{"formula": "cubic CdF₂", "xc": "PBEsol", "volume [Å³ per atom]": 13.1, "measured": "volume 13.03 Å³/atom (diffraction)"}
{"formula": "Al1 N2 Sc1", "sg": "#160", "xc": "PET-OMAD-S (machine-learned potential)", "remark": "without LO-TO splitting", "highest zone-center phonon [cm⁻¹]": 689}
{"formula": "Cl2 Fe2 O7 Pb5", "sg": "#139", "xc": "r²SCAN", "largest atomic moment [μB]": 3.64, "magnetisation [T]": 0.00, "lead of parallel spins over the best other order [meV per magnetic atom]": -348}
{"formula": "Ga2 Mn1 S4", "sg": "#82", "xc": "PBE", "volume [Å³ per atom]": 22.3, "measured": "Ga2 Mn1 S4 (C2/c): volume 20.77 Å³/atom (diffraction)"}